DFT results

We ran r2SCAN+D4 on the calcium strontium oxide CaSrO4 (C2/m) and found that its average electron effective mass is 1.39 m_0.

We ran r2SCAN+rVV10 on the barium silver oxide Ba2AgO (Cmme) and found that its average volume per atom is 33.9 A^3/atom.

Measurements on unstrained ZnGeN2 (Pna21) find a volume of 11.40 Å³/atom (diffraction). We ran PBE+U on ZnGeN2 (R-3m) (+1% biaxial strain in the (0001) plane) and found that its average volume per atom is 9.8 A^3/atom.

When the indium tantalum fluoride In7Ta4F24 (P-1) is calculated with a learned potential, on a structure that the potential relaxed and DFT didn't, the volume after relaxation with a machine-learning interatomic potential instead of DFT is 17.44 A^3/atom, the MLFF formation energy E_form of the MLFF-optimised structure without DFT re-optimisation is -2.715 eV per atom and the ML-potential decomposition energy (negative if stable, structure relaxed by the potential and not by DFT) is 52 meV/atom.

When LiPd2Sn6 (P4/mbm) is calculated with r2SCAN, the crystal density is 7.97 g/cm^3, the formation energy ΔEcp relative to the most competing phases is 52 meV/atom, the E_coh is 3.52 eV per atom and the D(EF) is 0.40 per eV per atom.

We ran LDA on a 2D sheet of ZrSSe (P3m1) (3 layers) and found that its cleaving energy is 0.23 J/m².

When half-Heusler MgCuBi is calculated with PBEsol, the average volume per atom is 21.2 A^3/atom.

We ran r2SCAN+rVV10 on the actinium manganese vanadium oxide Ac2MnVO6 (R-3) and found that its maximum magnetic moment on an individual atom is 3.94 Bohr magnetons, its μ_0M_s is 0.55 T and its lowest energy among non-FM spin configurations, referenced to FM is 4.2 meV per magnetic atom.